formula  space group  case  functional  result  measured
bcc niobium (Nb)  -  -  GGA-PBE  mean linear thermal expansion coefficient at 300 K 7.819 10⁻⁶/K; mean Grüneisen parameter at 300 K 1.756; heat capacity at constant pressure at 300 K 25.23 J/(mol K); entropy at 298.15 K 36.50 J/(mol K)  linear thermal expansion coefficient 7.2 10⁻⁶/K (bcc, 273 to 373 K), Grüneisen parameter 1.59 (bcc), heat capacity 24.6 J/(mol K) (standard conditions), standard entropy 36.4 J/(mol K) (298.15 K, evaluated compilation)
Cu3AlRh2O6  C2/m  -  PET-OMAD-S (machine-learned potential)  mean linear thermal expansion coefficient at 300 K 4.670 10⁻⁶/K; mean Grüneisen parameter at 300 K 0.826; heat capacity at constant pressure at 300 K 222.7 J/(mol K); entropy at 298.15 K 227.3 J/(mol K)  -
In3AlSb4  P-43m  -  GGA-PBEsol  lowest optical phonon at the zone centre (negative if imaginary) 36.52 cm⁻¹; mean linear thermal expansion coefficient at 300 K 4.905 10⁻⁶/K; mean Grüneisen parameter at 300 K 0.560; heat capacity at constant pressure at 300 K 191.36 J/(mol K); entropy at 298.15 K 332.72 J/(mol K)  -
tetragonal InGa2AlAs4  No. 111  -  PET-OMAD-S (machine-learned potential)  lowest optical phonon at the zone centre (negative if imaginary) 50.13 cm⁻¹; mean linear thermal expansion coefficient at 300 K 4.852 10⁻⁶/K; mean Grüneisen parameter at 300 K 0.551; heat capacity at constant pressure at 300 K 186.16 J/(mol K); entropy at 298.15 K 274.64 J/(mol K)  -
cubic CrMo  No. 221  -  GGA-PBEsol  mean linear thermal expansion coefficient at 300 K 5.741 10⁻⁶/K; mean Grüneisen parameter at 300 K 1.662; heat capacity at constant pressure at 300 K 46.60 J/(mol K); entropy at 298.15 K 51.76 J/(mol K)  -
2H-CuYO2  P63/mmc  -  PET-OMAD-S (machine-learned potential)  lowest optical phonon at the zone centre (negative if imaginary) 59.26 cm⁻¹; mean linear thermal expansion coefficient at 300 K 2.343 10⁻⁶/K; thermal expansion coefficient across the c axis at 300 K -2.290 10⁻⁶/K; thermal expansion coefficient along the c axis at 300 K 11.61 10⁻⁶/K; mean Grüneisen parameter at 300 K 0.379; heat capacity at constant pressure at 300 K 81.28 J/(mol K)  -
trigonal HgAs2O6  No. 162  -  GGA-PBEsol  lowest optical phonon at the zone centre (negative if imaginary) 98.16 cm⁻¹; mean linear thermal expansion coefficient at 300 K 7.965 10⁻⁶/K; mean Grüneisen parameter at 300 K 1.183; heat capacity at constant pressure at 300 K 163.44 J/(mol K); entropy at 298.15 K 170.28 J/(mol K)  -
LaRhSi2B  I4mm  -  PET-OMat, quasi-harmonic to first order, at constant pressure, on a structure that the potential relaxed and DFT didn't  heat capacity at constant pressure at 300 K by a learned potential 115.5 J/(mol K)  -
orthorhombic CsUSbO6  No. 74  -  PET-OMat, quasi-harmonic to first order, at constant pressure (on a structure that the potential relaxed and DFT didn't)  heat capacity at constant pressure at 300 K by a learned potential 184.5 J/(mol K)  -
rock-salt potassium chloride (KCl)  No. 225  -  GGA-PBEsol  mean linear thermal expansion coefficient at 300 K 37.49 10⁻⁶/K; mean Grüneisen parameter at 300 K 1.588; heat capacity at constant pressure at 300 K 51.14 J/(mol K); entropy at 298.15 K 82.82 J/(mol K)  linear thermal expansion coefficient 36.9 10⁻⁶/K (283 K), Grüneisen parameter 1.6 (298.15 K, thermodynamic), heat capacity 51.3 J/(mol K) (298 K), standard entropy 19.73 cal/(mol K) (sylvite, 298 K)
tetragonal molybdenum phosphide (MoP)  No. 109  -  PET-OMAD-S (machine-learned potential)  lowest optical phonon at the zone centre (negative if imaginary) 143.4 cm⁻¹; mean linear thermal expansion coefficient at 300 K 6.073 10⁻⁶/K; mean Grüneisen parameter at 300 K 1.591; heat capacity at constant pressure at 300 K 43.08 J/(mol K); entropy at 298.15 K 44.44 J/(mol K)  -
cubic La4Pb3  No. 220  -  a learned potential, quasi-harmonic to first order, at constant pressure, on a structure that the potential relaxed and DFT didn't  heat capacity at constant pressure at 300 K by a learned potential 174.3 J/(mol K)  -
zinc-blende ZnS  F-43m  -  GGA-PBEsol  mean linear thermal expansion coefficient at 300 K 6.297 10⁻⁶/K; mean Grüneisen parameter at 300 K 0.777; heat capacity at constant pressure at 300 K 45.10 J/(mol K); entropy at 298.15 K 58.60 J/(mol K)  linear thermal expansion coefficient 6.8 10⁻⁶/K (sphalerite), Grüneisen parameter -0.14 (zincblende, low-temperature limit, from thermal expansion), heat capacity 46 J/(mol K) (sphalerite), standard entropy 57.7 J/(mol K) (sphalerite, 298.15 K)
marcasite-type RuAs2  Pnnm  -  GGA-PBEsol  lowest optical phonon at the zone centre (negative if imaginary) 128.6 cm⁻¹; mean linear thermal expansion coefficient at 300 K 6.273 10⁻⁶/K; mean Grüneisen parameter at 300 K 1.378; heat capacity at constant pressure at 300 K 68.97 J/(mol K); entropy at 298.15 K 81.60 J/(mol K)  -
In4Sb3P  P-43m  -  GGA-PBEsol  mean linear thermal expansion coefficient at 300 K 5.264 10⁻⁶/K; mean Grüneisen parameter at 300 K 0.604; heat capacity at constant pressure at 300 K 191.52 J/(mol K); entropy at 298.15 K 332.80 J/(mol K)  -
monoclinic potassium azide (KN3)  No. 12  -  r²SCAN, harmonic  ratio of the lowest phonon gap's upper edge to its lower (1 if there is no gap) by r2SCAN 3.01; zero-point energy by r2SCAN 90.6 meV per atom; vibrational entropy at 298 K by r2SCAN 107.2 J/(mol K); harmonic heat capacity at 298 K by r2SCAN 72.4 J/(mol K)  KN3 (tetragonal F5_2 type, I4/mcm): standard entropy 85.98 J/(mol K) (298 K)
sperrylite (platinum diarsenide) (PtAs2)  -  -  PET-OMAD-S (machine-learned potential)  lowest optical phonon at the zone centre (negative if imaginary) 99.83 cm⁻¹; mean linear thermal expansion coefficient at 300 K 7.770 10⁻⁶/K; mean Grüneisen parameter at 300 K 1.531; heat capacity at constant pressure at 300 K 70.50 J/(mol K); entropy at 298.15 K 92.64 J/(mol K)  -
D022 niobium trialuminide (NbAl3)  -  -  PET-OMAD-S (machine-learned potential)  lowest optical phonon at the zone centre (negative if imaginary) 176.9 cm⁻¹; mean linear thermal expansion coefficient at 300 K 15.21 10⁻⁶/K; thermal expansion coefficient across the c axis at 300 K 13.23 10⁻⁶/K; thermal expansion coefficient along the c axis at 300 K 19.16 10⁻⁶/K; mean Grüneisen parameter at 300 K 2.227; heat capacity at constant pressure at 300 K 91.12 J/(mol K)  -
rhombohedral CdPtF6  No. 148  -  PET-OMAD-S (machine-learned potential)  lowest optical phonon at the zone centre (negative if imaginary) 110.1 cm⁻¹; mean linear thermal expansion coefficient at 300 K 10.91 10⁻⁶/K; mean Grüneisen parameter at 300 K 0.341; heat capacity at constant pressure at 300 K 167.52 J/(mol K); entropy at 298.15 K 218.24 J/(mol K)  -
half-Heusler TiPtGe  -  at p = 3 GPa  PET-OMAD-S (machine-learned potential)  lowest optical phonon at the zone centre (negative if imaginary) 206.5 cm⁻¹; mean linear thermal expansion coefficient at 300 K 7.425 10⁻⁶/K; mean Grüneisen parameter at 300 K 1.709; heat capacity at constant pressure at 300 K 69.87 J/(mol K); entropy at 298.15 K 91.02 J/(mol K)  -
hexagonal close-packed osmium (Os)  -  at p = 6 GPa  GGA-PBEsol  entropy at 298.15 K 31.05 J/(mol K)  Os (P63/mmc) at ambient pressure: standard entropy 32.6 J/(mol K) (298.15 K)
zinc-blende aluminum arsenide (AlAs)  No. 216  -  GGA-PBE  mean linear thermal expansion coefficient at 300 K 4.785 10⁻⁶/K; mean Grüneisen parameter at 300 K 0.618; heat capacity at constant pressure at 300 K 44.48 J/(mol K); entropy at 298.15 K 55.48 J/(mol K)  linear thermal expansion coefficient 5.2 10⁻⁶/K (sphalerite, 300 to 1100 K, mean, from lattice parameter data), Grüneisen parameter 0.66 (high-temperature value, thermal expansion), heat capacity 46 J/(mol K) (single crystal), standard entropy 60.2 J/(mol K) (cubic, 298 K)
wurtzite indium antimonide (InSb)  No. 186  Cmc2₁ starting structure  GGA-PBEsol  entropy at 298.15 K 89.46 J/(mol K)  InSb (zincblende, F-43m): standard entropy 86.2 J/(mol K) (298 K)
trigonal Sr2PdC3  No. 164  -  a learned potential, harmonic, on a structure that the potential relaxed and DFT didn't  ratio of the lowest phonon gap's upper edge to its lower (1 if there is no gap) by a learned potential 1; zero-point energy by a learned potential 89.6 meV per atom; vibrational entropy at 298 K by a learned potential 157.8 J/(mol K)  -